Simulation summary

LiPt2Be [P4/mmm] by DFT (r2SCAN) → phonon contribution to the resistivity at T = 300 K along the best-conducting axis 3.03 uOhm cm, resistivity anisotropy ρ_max/ρ_min 1.06, ρph(77 K) from Ziman's formula with r2SCAN 0.47 uOhm cm, r2SCAN relative temperature coefficient of the electron-phonon resistivity, d(ln ρ)/dT, at 300 K 0.393 % per K, electron transport lifetime τtr at 300 K (Drude model, r2SCAN) 27.2 fs, r2SCAN plasma frequency 7.63 eV
antifluorite Li2O by DFT (PBE) (remark: without LO-TO splitting) → highest optical phonon frequency at Γ 520 cm-1; vs measured: highest zone-centre phonon = 520 cm⁻¹ (antifluorite, powder, Raman spectroscopy)
C15 Au2Na by DFT (PBE) → ΔHf -0.37 eV/atom
SSb2SeTe [R3m, no. 160], 2D form, thickness of 2 layers by MACE-MPA-0+D3(BJ) (machine-learned potential) → cleavage energy 0.49 J/m2
FeMnRbS3 [Pnna, no. 52] by DFT (r2SCAN) → maximum magnetic moment on an individual atom 3.57 μB, saturation magnetisation μ_0M_s 0.00 T, energetic preference for ferromagnetism over the lowest-lying alternative ordering -573 meV per magnetic atom
ordered Ga0.5Al0.5P [P3m1, no. 156] by DFT (PBEsol) → cell parameter a 3.847 angstrom, lattice parameter c 6.333 angstrom, mass density 3.245 g/cm^3, mean nearest-neighbour distance 2.360 angstrom
BaCuInS3 [Cmcm] by DFT (r2SCAN) → mass density 5.13 g/cm^3, E_coh 4.07 eV/atom
CdPt [P-6m2, no. 187] by DFT (LDA) → density of electronic states g(E) within roughly 0.2 eV on either side of the Fermi level 0.542 states/eV per atom, average Fermi velocity 6.796 10⁵ m/s
MgO4Sr3 [Pm-3m, no. 221] by rigid-ion Morse (force field) → G_Hill 46.74 GPa, VRH-averaged elastic modulus E 118.2 GPa, isotropic Poisson ratio (VRH) 0.264, aggregate compressional wave velocity VP 5.594 km/s, transverse wave speed cT in a polycrystalline solid 3.166 km/s, θD from the mean sound velocity 419.3 K
FMnN4Zn4 [I-4, no. 82], transition: Curie by r²SCAN linear response → linear-response Curie–Weiss temperature ΘCW 50 K
C2CeRu [Cmcm, no. 63] by DFT (r2SCAN) → cell volume per atom 13.4 Å^3/atom
Li2ZrN2 [P-3m1], neutral Zr vacancy, 45-atom cell by DFT (LDA) (remark: doubtful) → cell spin magnetic moment 0.203 μB, largest atomic spin magnetic moment 0.010 μB
Cl2NbSe2 [P-1, no. 2] by r²SCAN+rVV10 → mass density 4.49 g/cm^3, signed distance to the hull of all other phases (positive above) -9 meV/atom, E_coh 4.13 eV/atom
fcc HRh by DFT (PBE) → ΔHf 0.06 eV/atom
LiYI3 [P6322] by r²SCAN+rVV10, for the best-conducting or the mean polarisation → interband onset energy (interband ε₂ = 1, best-conducting or average polarisation) 4.54 eV, lowest plasmon excitation energy (polarization-averaged or polarized along the best-conducting direction) 1.76 eV
CoAgCu [P3m1], -1.5% biaxial strain in the (0001) plane by EAM (force field) → strain-induced change in total energy 4.534 meV/atom, mean in-plane stress σ∥ (positive = tensile) -3.651 GPa